DFT results

Within r2SCAN+rVV10, the thallium protactinium bromide Tl2PaBr6 (P2_1/c) is found to have a √⟨u_a²⟩ of Tl at 298 K of 0.227 angstrom, an rms displacement u_rms of Tl along [010] at T = 298 K of 0.221 angstrom, a 298 K rms displacement ⟨u_c²⟩^(1/2) of thallium atoms of 0.220 angstrom, a √⟨u_a²⟩ of Pa at 298 K of 0.161 angstrom, an rms displacement u_rms of Pa along [010] at T = 298 K of 0.169 angstrom and a 298 K rms displacement ⟨u_c²⟩^(1/2) of protactinium atoms of 0.155 angstrom.
Cs5K3Cl8 (R-3m) was studied in r2SCAN+rVV10, where its Bader volume averaged over Cs sites equals 39.0 Å³, its Bader volume averaged over K sites equals 22.7 Å³ and its Bader volume averaged over Cl sites equals 39.7 Å³.
Within HSE06 hybrid DFT, InTi5S8 (C2/m) is found to have a theoretical energy gap of 0.48 eV.
Within HSE06 + spin-orbit coupling, conduction electrons in BaBiO2Cl (Cmcm) is found to have a S at carrier concentration 1e+18 cm⁻³ and T = 600 K of -672 μV/K, a S at carrier concentration 1e+19 cm⁻³ and T = 600 K of -474 μV/K, a S at carrier concentration 1e+20 cm⁻³ and T = 600 K of -278 μV/K and a S at carrier concentration 1e+21 cm⁻³ and T = 600 K of -98 μV/K.
Within r2SCAN+rVV10, Bi2PN (P1) is found to have a volume per atom of 24.9 Å³ per atom.
Within r2SCAN+rVV10 shifted to the HSE06 gap, Tl2PaSb2Se6 (C2/m) is found to have a theoretical energy difference ΔE (absorption onset minus band gap) of 0.14 eV, a direct absorption onset at α = 10 μm⁻¹ of 3.19 eV, an optical absorption coefficient for vertical transitions at a wavelength of 589 nm of 1.5 per μm and a theoretical maximum power conversion efficiency of a 0.5 μm thick solar cell from direct absorption of 14.9 %.
Within r2SCAN meta-GGA, LaBiV2O8 (I-4m2) is found to have a frequency of the highest polar LO mode of 937 cm^-1.
In the lab, unstrained Bi2O3 (P-421c) shows a volume of 16.88 Å³/atom (diffraction). Within DFT (PBEsol), HP-Bi2O3 (-0.8% biaxial strain in the (0001) plane) is found to have a volume per atom of 15.2 Å³ per atom.